DFT results

crystal; symmetry; case; functional; volume [Å³/atom]; experiment
Ti₂SbTe₂; R3̄m, no. 166; -; r2SCAN+rVV10; 25.2; -
hexagonal barium bromide; -; -; r2SCAN+rVV10; 33.4; BaBr2 (Pnma): volume = 33.90 Å³/atom (diffraction)
Nb3Au; Pm-3n; -; DFT (PBE); 17.9; volume = 17.73 Å³/atom (diffraction)
LiAg2; Fd-3m; -2% biaxial strain in the (001) plane; MACE-MPA-0 (machine-learned potential); 20.0; -
NiAs-type nickel(II) telluride; P6₃/mmc, no. 194; -; RPBE; 19.1; volume = 18.15 Å³/atom (diffraction)
L21 ScPd₂Al; -; -; DFT (PBEsol); 15.7; -
beta-brass (CuZn); -; pressurized to 8 GPa; DFT (PBEsol); 11.7; CuZn (Pm-3m) at ambient pressure: volume = 12.77 Å³/atom (diffraction)
MoGeSi; P4/nmm; -; DFT (PBE); 14.6; -
ScGaN₂; R3̄m, no. 166; pressurized to 4 GPa; DFT (PBEsol); 10.1; -
FeMo(SO4)3; P21/c; -; r2SCAN meta-GGA; 12.7; -
3C-silicon carbide; F4̄3m, no. 216; uniaxial [110] strain of +1%; EDIP (force field); 10.4; unstrained SiC (F-43m): volume = 10.35 Å³/atom (diffraction)
CsKO; F4̄3m, no. 216; -; r2SCAN meta-GGA; 26.1; -
zirconium thallium carbide MAX phase; -; -; r2SCAN meta-GGA; 18.6; -
InAlN₂; R3m, no. 160; biaxially strained by -1.6% in the (0001) plane; PET-OMAD-S (machine-learned potential); 12.6; -
rocksalt zirconium nitride; Fm3̄m, no. 225; -; PET-OMAD-S (machine-learned potential); 11.8; volume = 11.99 Å³/atom (diffraction)
HoMoSiB2; P21/m; -; r2SCAN meta-GGA; 13.0; -